compound, symmetry, functional, result, observed
SnKP, P3m1, r2SCAN+rVV10, atomic volume 29.2 A^3/atom, -
LaLiGeSe₄, P2₁/m, GGA-PBEsol, atomic volume 25.4 A^3/atom, -
strontium metavanadate (SrV₂O₆), Pnma, r2SCAN+rVV10, atomic volume 12.2 A^3/atom, volume 12.49 Å³/atom (diffraction)
LiPH₂, Imm2, r2SCAN+rVV10, ΔHf -0.19 eV atom⁻¹, -
Cu2GeO2, C2/c, GGA-PBEsol, calculated direct band gap 1.335 eV, -
HfTiC, Cmmm, PET-MAD-S 1.6 (machine-learned potential), lowest q = 0 optical phonon frequency ν_opt (minus sign if imaginary) 46.66 cm⁻¹, -
BaGeN₂, Cmce, DD-r2SCANH with spin-orbit coupling, DD-r2SCANH minimum direct gap minus fundamental gap 0.00 eV, -
Rb2CuTaS4, Fddd, r2SCAN+rVV10 with independent particles and HSE06's gap, high-frequency dielectric constant ε∞ in the independent-particle approximation 4.58; constringence 12.1; polarization anisotropy of the absorption onset 0.22 eV; theoretical maximum solar cell efficiency for a film 500 nm thick 2.0 %; abs. coeff. (589 nm) 0.00 per μm, -
Ag₂BC₂, I4/mmm, r²SCAN, ρ0 × λ (∥ c) 298.9 10⁻¹⁶ Ω m², -
LiBeGe, P-6m2, GGA-PBEsol, calculated bandgap 0.00 eV, -
AlGaP₂, P3m1, PBEsol+D3, atomic volume 20.4 A^3/atom, -
alpha-lead tetrafluorostannate, P4/nmm, r²SCAN, ΔHf -2.49 eV atom⁻¹, -